CoSeS (P213) / r2SCAN meta-GGA / net spin moment 0.33 μ_B/atom
UGeSe (I4/mmm), +1% uniaxial strain along [001] / HISS / net spin moment 0.81 μ_B/atom
W2Cr3Si (R-3m, No. 166) / r2SCAN meta-GGA / net spin moment 0.02 μ_B/atom
CrRhSnO6 (P42nm, No. 102) / r2SCAN meta-GGA / net spin moment 0.11 μ_B/atom
CaPuO4 (R-3m) / r2SCAN meta-GGA / net spin moment 0.33 μ_B/atom
Cu3Au-type Mn3Ge, -1.2% uniaxial strain along [001] / WC / net spin moment 1.74 μ_B/atom; vs measured: unstrained Mn3Ge (D0_22, I4/mmm): saturation moment per atom 0.23 μB (298 K, composition Mn3.4Ge)
ZnBe15Te8S8 (C2, No. 5) / r2SCANh / net spin moment 0.00 μ_B/atom
Fe2GaAl (I4/mmm, No. 139) / r2SCAN meta-GGA / net spin moment 0.00 μ_B/atom
VCo6Zn5 (Cmmm, No. 65) / r2SCAN meta-GGA / net spin moment 0.00 μ_B/atom
Bi3SbS6 (P21/m, No. 11) / HSE06 hybrid DFT / net spin moment 0.00 μ_B/atom
Ti4RuGe (Cmc21) / r2SCAN meta-GGA / net spin moment 0.00 μ_B/atom
Sr3Fe2MoO9 (P21/c, No. 14) / r2SCAN+U / net spin moment 0.00 μ_B/atom
Y3Mn2Fe7 (R-3m, No. 166) / r2SCAN meta-GGA / net spin moment 1.81 μ_B/atom
Ca2PtGe3 (P6/mmm) / r2SCAN meta-GGA / net spin moment 0.00 μ_B/atom
Ba4PtI3 (P2/c, No. 13) / r2SCAN+rVV10 / net spin moment 0.00 μ_B/atom
gamma-CuI (F-43m, No. 216) / HSE06+D3 / net spin moment 0.00 μ_B/atom
NbN2 (Cmce) / r2SCAN meta-GGA / net spin moment 0.00 μ_B/atom
RbSbTe4 (P-1, No. 2) / r2SCAN+rVV10 / net spin moment 0.00 μ_B/atom
Ti2TaZn (P4/mmm) / r2SCAN meta-GGA / net spin moment 0.00 μ_B/atom
L10 CoNi (P4/mmm), 1 + 1 superlattice / HSEsol / net spin moment 1.28 μ_B/atom; vs measured: CoNi (alloy, Fm-3m): saturation moment per atom 1.235 μB (magnetic induction)
CuAl2-type Fe2B / r2SCAN meta-GGA / net spin moment 1.55 μ_B/atom; vs measured: saturation moment per atom 1.27 μB (extrapolated to 0 K)
HfFe4Pd (F-43m) / r2SCAN meta-GGA / net spin moment 1.60 μ_B/atom
ZnSiSb2 (R3m, No. 160) / r2SCAN+D4 / net spin moment 0.00 μ_B/atom
AuGeTe (Pmn21, No. 31) / r2SCAN meta-GGA / net spin moment 0.00 μ_B/atom
NbMnRh2 (Pmmn, No. 59) / r2SCAN meta-GGA / net spin moment 0.00 μ_B/atom
K2LaUTe4 (P2/m, No. 10) / r2SCAN+rVV10 / net spin moment 0.38 μ_B/atom
NaMgBO3 (C2/c) / HSE06 hybrid DFT / net spin moment 0.00 μ_B/atom
Mn3InAl5 (P4/nmm, No. 129) / r2SCAN meta-GGA (remark: the magnetic order is undecided) / net spin moment 0.33 μ_B/atom
YMgPd (P-62m) / r2SCAN meta-GGA / net spin moment 0.00 μ_B/atom
MnFe8Ni3 (Pmmm, No. 47), at 5 GPa / HSE03 / net spin moment 2.53 μ_B/atom
Na6CrH8 (Fm-3m) / r2SCAN meta-GGA / net spin moment 0.27 μ_B/atom
AmS2I2 (P-1, No. 2) / r2SCAN+rVV10 / net spin moment 0.00 μ_B/atom